First-principles data

According to r²SCAN, BaAgF4 (space group Cmcm, no. 63) has a Drude plasma frequency of 2.01 eV, an rms electron group velocity at EF of 3.22 ×10⁵ m/s, an interconnect figure of merit ρλ of 40.1 ×10⁻¹⁶ Ω m², a plasma frequency along the direction where it is lowest of 0.07 eV, a highest plasma frequency ωp in any direction of 2.87 eV and an electrical resistivity times electron mean free path (ρ·λ) for transport along the best axis of 21.2 ×10⁻¹⁶ Ω m².
At the r²SCAN level, Rh3Bi2Se2 (space group C2/m) shows a Drude plasma frequency of 2.23 eV, an rms electron group velocity at EF of 3.25 ×10⁵ m/s, an interconnect figure of merit ρλ of 36.6 ×10⁻¹⁶ Ω m², a plasma frequency along the direction where it is lowest of 1.89 eV, a highest plasma frequency ωp in any direction of 2.76 eV and an electrical resistivity times electron mean free path (ρ·λ) for transport along the best axis of 24.3 ×10⁻¹⁶ Ω m². Experimentally, Rh3Bi2Se2 (C2/m) has a plasma energy of 3.47 eV (single crystal, in the basal plane, 295 K).